formula & method & Néel temperature [K] \\
\hline
NiNb2O6 (Pbcn, give or take 0.3, by muon spin relaxation, on a powder) & experiment & 5.7 \\
BaCu2Ge2O7 (Pnma, by SQUID magnetometry, on a polycrystal) & experiment & 8.5 \\